Computed values

perovskite HoCoO3 by r2SCAN+U (remark: 4f levels left out) -> energy above the convex hull 0.0 meV per atom, calculated density 8.93 g/cm³
BaLaAs in Fmmm by r2SCAN+SOC -> atomic volume 33.6 Å^3/atom
non-crystalline SiAlON (27.8 at.% Si, 8.3 at.% Al, 55.6 at.% O and 8.3 at.% N) by HSE06 (remark: a learned potential made the glass) -> theoretical energy gap including band tails 5.228 eV
Sr3LaNb3O12 in R3 by r²SCAN -> hole effective mass mh* in the (001) plane 3.9 m₀, effective mass of holes in the c direction 5.3 m₀
Sr2MgH6 in P-3m1, (01-11) surface plane, 2 H termination above H, from the bulk band edges by r²SCAN -> E_vac − E_CBM 1.73 eV
ordered LaPd2Sb1.5P0.5 in P-4m2 by r²SCAN -> Vzz(La) -1.59 ×10²¹ V/m², EFG asymmetry parameter η at the La site 0.81, unsigned quadrupole coupling constant (QCC) of La 7.91 MHz, highest nuclear quadrupole resonance frequency of lanthanum 1.58 MHz, Vzz(P) -4.74 ×10²¹ V/m², EFG asymmetry parameter η at the P site 0.00
Cmcm TaB(010) on P4mm BaTiO3(100) by r2SCAN+rVV10 with HSE06 band edges (remark: this method failed a lab check: a barrier's change between two metals on one substrate) -> electron injection barrier 0.0908 eV, hole injection barrier 3.19 eV
PtSe2Br6 in P-1 by r2SCAN+rVV10 -> atomic volume 30.1 Å^3/atom
BaMnZnF6 in P312 by LDA+U -> largest on-site spin moment 4.664 μB
ordered Mg0.5Zn0.5F2 in Cmcm by a hybrid's calculation of manganese's light (HSE06 ΔSCF on r2SCAN+U's structure, scaled to measurement) -> emission energy Eem of Mn²⁺ 2.27 eV
CaMg12 in I4/mmm by r²SCAN -> mean Bader atomic volume of calcium 17.9 Å^3, mean Bader atomic volume of magnesium 18.2 Å^3
Sr3Lu2O5Te in P4/mmm by HSE06 -> calculated density 6.517 g/cm³, mean distance to the closest neighbouring atom 2.426 Å, a-axis lattice constant 4.302 Å, c lattice constant 11.29 Å, avg. NN distance at the Lu site (5 neighbors) 2.150 Å
ordered PbGeS0.5Te1.5 in R3m, +2.4% isotropic strain within the (0001) plane by GGA-PBEsol -> strain energy Es 7.591 meV per atom, direction-averaged in-plane stress σip (positive for tension) 1.772 GPa
ThZn4 in I4/mmm, (101) surface plane, Zn termination above Zn and Th by r²SCAN -> work function φ 4.48 eV
NaUSb2S6 in R3 by r2SCAN+rVV10 -> magnitude of the U spin magnetic moment with spin-orbit coupling 1.09 μB, spin contribution to the total magnetic moment with SOC 0.93 μB per formula unit
C6H6N2O4S in Cc, under 3 GPa by HSE06+D3 -> theoretical Eg^dir 3.628 eV
Hg3Zn3SSe5 in P3m1, +3.6% biaxial strain in (0001), no Poisson relaxation by HSE12s -> theoretical Eg^dir 0.646 eV
CuCoTeO6 in Pc by r2SCAN+U -> average Cu Bader charge 1.54 e, average Co Bader charge 1.65 e, average Te Bader charge 3.44 e, average O Bader charge -1.10 e
ordered Mg0.75Zn0.25Se0.25Te0.75 in Cm, +1.5% biaxial strain in (100), no Poisson relaxation by PET-OMAD-S (machine-learned potential) -> lowest ω_opt(Γ) (< 0 if imaginary) 36.74 cm-1
BaSrHfSnO6 in F-43m by HSE06 -> theoretical band gap 5.81 eV
Ba3RhO6 in C2/m by r²SCAN -> 46 component of the elastic stiffness tensor in Voigt notation -12.9 GPa
Mg5TaPt6 in Cmmm by r²SCAN -> tantalum 5d occupation number per atom 4.0, DOS-weighted average of E − EF over occupied Ta 5d states -3.91 eV, platinum 5d occupation number per atom 9.3, DOS-weighted average of E − EF over occupied Pt 5d states -3.72 eV
elpasolite Cs2NaErCl6, Er vacancy (V_Er) by HSE06 (remark: 4f levels left out) -> transition level (+3/+1) above Ev 0.59 eV, transition level (+3/+1) below Ec 6.13 eV, transition level (+1/-1) above Ev 2.02 eV, transition level (+1/-1) below Ec 4.69 eV, transition level (-1/-3) above Ev 2.80 eV, transition level (-1/-3) below Ec 3.91 eV
Sr2MgReO6 in C2/m, (20-1) surface plane, a half-occupied layer of Mg termination above SrO2 by r²SCAN -> work function φ 2.05 eV